Computed values

At the r²SCAN+U level, Mg4CoFe10O20 [I4_1/a] shows a net magnetization of 1.34 μB per atom.

At the rVV10 level, Hf2Ru6B [Fm-3m] shows an atomic volume of 14.7 Å^3/atom.

At the r²SCAN level, NbGeO4 [I-4] shows a computed E_gap of 0.00 eV.

At the r²SCAN level, LiTl2AgF8 [P-1] shows a heat of formation of -2.04 eV atom⁻¹.

According to MPB, on r²SCAN with the gap of HSE06, trirutile MgTa2O6 has a minimum pitch between two waveguides at 633 nm of 947 nm.

At the r²SCAN + SOC level, CB electrons in Sn2O3 [R-3] shows a thermopower S with 1e+18 carriers/cm³ at room temperature of -692 μV K⁻¹, a thermopower S with 1e+19 carriers/cm³ at room temperature of -494 μV K⁻¹, a thermopower S with 1e+20 carriers/cm³ at room temperature of -298 μV K⁻¹ and a thermopower S with 1e+21 carriers/cm³ at room temperature of -117 μV K⁻¹.

According to r²SCAN with HSE06 band edges, Er on Li's site in K2LiGaF6 [Fm-3m] (in the growth that favours it most) has a defect formation energy at the valence band maximum (q = +2) of -8.64 eV and a defect formation energy at the valence band maximum (q = 0) of 6.26 eV.

At the r²SCAN+rVV10 with HSE06 band edges level, oxygen-site nitrogen (N(O)) in CaBr2·6H2O [P321] (site 3e, (x, y, z) = (0.3, 0, 0), μ limit with the lowest defect E_form) shows an energy of defect formation with the Fermi level at the gap centre of 2.07 eV.

At the r²SCAN level, PrCo4B [P6/mmm] shows a 450 nm reflectance of 54 %, a 550 nm reflectance of 57 %, a 633 nm reflectance of 58 % and a 650 nm reflectance of 59 %.

At the r²SCAN + SOC level, Fe7SnN2 [P4/mmm] shows a net spin magnetization of 1.81 T.

According to GW (G0W0 from r²SCAN), K3Ti2NH3OF15 [P1] has a computed E_gap of 5.95 eV.

At the r²SCAN level, Sr2SiSe4 [Ama2] shows a n (E ∥ a) of 2.261, a refractive index for light polarized along the b axis of 2.223 and a n (E ∥ c) of 2.286.

According to BEEF-vdW, ZrPt6Zn5 [C2/m] has a density of states within about 0.4 eV of the Fermi energy of 0.263 states/eV per atom.

At the r²SCAN + SOC level, CB electrons in RhAsS [Pca2_1] (remark: The undoped crystal's own electrons and holes change the coefficient by 10 μV/K or more up to 10¹⁸ per cm³ at 900 K, and the second set's often at heavier doping and lower temperature too. Those values hang on the gap, and on giving electrons and holes the same relaxation time. r2SCAN usually makes a gap too narrow. HSE06 gives these bands a gap of 1.83 eV) shows a maximum power factor divided by relaxation time at room temperature of 24 ×10¹⁰ W/(m K² s), a maximum power factor divided by relaxation time at 600 K of 64 ×10¹⁰ W/(m K² s) and a maximum power factor divided by relaxation time at 900 K of 96 ×10¹⁰ W/(m K² s).

According to r²SCAN and r²SCAN+rVV10, GeS [P2_1/m] has a low-frequency dielectric constant of 24.2. As measured, GeS (Pnma) has a static permittivity of 25.1 (along c).

According to r²SCAN+rVV10, ZrWMoO7 [P2_1] has a heat of formation of -2.69 eV atom⁻¹.

According to r²SCAN, Sc4Sb2AsSe [P2/m] has an atomic volume of 22.9 Å^3/atom.

According to r²SCAN+U shifted to the HSE06 gap, LiCuCrF6 [C2/c] has an energy at which direct absorption first reaches 1 per micrometre of 3.89 eV, a computed excess of the optical onset over the energy gap of 0.09 eV, an energy at which direct absorption first reaches 10 per micrometre of 4.02 eV, a direct optical absorption coefficient α at λ = 589 nm of 0.00 per μm and a photovoltaic efficiency limit of a 0.5 μm film from direct optical transitions of 0.1 %.

According to r²SCAN, Pd2Zn5 [P4/mbm] has an electronic density of states at the Fermi level N(EF) of 0.36 per eV per atom.

At the r²SCAN level, ZrPtAu [I4mm] shows a ρλ figure of merit along the worst transport axis of 16.3 ×10⁻¹⁶ Ω m².

According to HSE06 + SOC, holes in NH4GaF4 [I4/mcm] has a thermopower S with 1e+18 carriers/cm³ at 900 K of 861 μV K⁻¹, a thermopower S with 1e+19 carriers/cm³ at 900 K of 663 μV K⁻¹ and a thermopower S with 1e+20 carriers/cm³ at 900 K of 465 μV K⁻¹.

At the MACE-MPA-0 (machine-learned potential) level, Y3Ag3Si2Ge [P-62m] (remark: without LO-TO splitting) shows a highest optical phonon frequency at Γ of 266 cm-1.

At the r²SCAN level, the LaRu2B2(111) surface [Fddd] (remark: on (111), C next to La and Ru, H to B and Ru) shows an adsorption energy ΔE_ads of CH4 dissociated into neighboring fragments, calculated with r2SCAN of -0.61 eV.

At the r²SCAN level, K2Cu2TiS4 [P4_2/mcm] shows a 3p orbital population per K atom (occupied states) of 6.0, a VBM-referenced center of mass of the occupied K 3p partial DOS of -14.08 eV, a 3d orbital population per Cu atom (occupied states) of 9.7, a VBM-referenced center of mass of the occupied Cu 3d partial DOS of -1.91 eV, a 3d orbital population per Ti atom (occupied states) of 2.9 and a VBM-referenced center of mass of the occupied Ti 3d partial DOS of -2.70 eV.

At the r²SCAN level, the Cu2ZrTe2S(100) surface [C2/m] (Cu-terminated, with TeS beneath, from the bulk band edges) shows a surface EA of 4.12 eV.

According to PBEsol, LaCuSi [P4/nmm] has a heat of formation of -0.59 eV atom⁻¹.

According to PBEsol, LaYS2 [P4/mmm] has a frequency of the lowest Γ-point optical mode (negative values denote imaginary frequencies) of 92.93 cm-1, an ab-plane electron-phonon resistivity at room temperature of 20.27 micro-ohm cm, a phonon resistivity ρph parallel to c at room temperature of 19.08 micro-ohm cm, a λe-ph of 0.555 and an electronic MFP λe (T = 300 K) of 5.633 nm.

At the r²SCAN level, Na5H7S4O18 [P-1] shows a 1s orbital population per H atom (occupied states) of 0.4, a VBM-referenced center of mass of the occupied H 1s partial DOS of -7.36 eV, a 3p orbital population per S atom (occupied states) of 1.3, a VBM-referenced center of mass of the occupied S 3p partial DOS of -6.02 eV, a 2p orbital population per O atom (occupied states) of 4.9 and a VBM-referenced center of mass of the occupied O 2p partial DOS of -2.86 eV.

At the r²SCAN level, ScCoGa3 [Pm-3m] shows an ε″ (interband, 3 eV) of 21 and an ε″ (interband, 5 eV) of 9.8.

According to r²SCAN+rVV10, Cu2SnTe3 (010) [Imm2]/CuSe2 (101) [Pnnm] has an ideal work of separation (W_sep) of 0.468 J/m2, a shortest film–substrate distance of 2.42 Å and a contact potential difference Φ(Cu2SnTe3) − Φ(CuSe2) of -0.881 eV.

According to r²SCAN, Ca2PtAl3 [R-3m] (remark: metallic, and in good metals electrons carry most of the heat) has a bulk/shear modulus ratio of 1.48, a longitudinal sound velocity of 5.61 km/s, a shear wave velocity of 3.34 km/s, an average elastic wave velocity vm of 3.70 km/s, a Debye temperature TD of 408 K and a minimum lattice contribution to the thermal conductivity of 0.94 W m-1 K-1.

According to Boltzmann equation in PET-MAD, on a structure that the potential relaxed and DFT didn't, KNa5Si3Te9 [P2_13] (temperature: 300) has an average fractional linewidth Γ/ω at room temperature from the phonon BTE with an ML potential of 8.13 %.